DFT results

F1 Li1 (#225), (111)-plane biaxial strain: -2% / GGA-PBEsol / volume: 7.8 Å³ per atom [experiment: unstrained F1 Li1 (Fm-3m): volume 8.17 Å³/atom (diffraction)]
tetra-auricupride (AuCu), pressure: 12 GPa / r2SCAN meta-GGA / volume: 13.7 Å³ per atom [experiment: AuCu (P4/mmm) at ambient pressure: volume 14.39 Å³/atom (diffraction)]
alpha-Ti (P63/mmc) / PW91 / volume: 17.2 Å³ per atom [experiment: volume 17.64 Å³/atom (diffraction)]
Au1 Br6 Cs2 In1 (#139) / r2SCAN+rVV10 / volume: 34.0 Å³ per atom
α-Zr2N2S / CHGNet 0.3.0 (machine-learned potential) / volume: 15.1 Å³ per atom [experiment: volume 14.43 Å³/atom (diffraction)]
Ag1 As3 Cu4 S4 (#6) / PET-OMAD-S (machine-learned potential) / volume: 18.9 Å³ per atom
Ta2Mo2O11 (R-3m) / r2SCAN meta-GGA / volume: 15.7 Å³ per atom
O2 Si1 (#87) / r2SCAN meta-GGA / volume: 19.5 Å³ per atom [experiment: O2 Si1 (P3121): volume 12.58 Å³/atom (diffraction)]
zinc-blende AgBr / rSCAN / volume: 30.6 Å³ per atom [experiment: AgBr (Fm-3m): volume 24.07 Å³/atom (diffraction)]
CaZn5 (P6/mmm) / GGA-PBE / volume: 17.1 Å³ per atom
Hg1 O2 Sr1 (#166) / GGA-PBEsol / volume: 20.1 Å³ per atom [experiment: Hg1 O2 Sr1 (P3221): volume 20.14 Å³/atom (diffraction)]
fcc Au / MS2 / volume: 16.9 Å³ per atom [experiment: volume 16.96 Å³/atom (diffraction)]
I6 K2 Te1 (#148) / r2SCAN+rVV10 / volume: 41.8 Å³ per atom
Ba1 N2 Ti1 (#129) / r2SCAN meta-GGA / volume: 16.0 Å³ per atom
H2 Sn1 (#139) / GGA-PBEsol / volume: 12.1 Å³ per atom
Cr1 P1 (#62) / r2SCAN meta-GGA / volume: 13.9 Å³ per atom [experiment: volume 12.47 Å³/atom (diffraction)]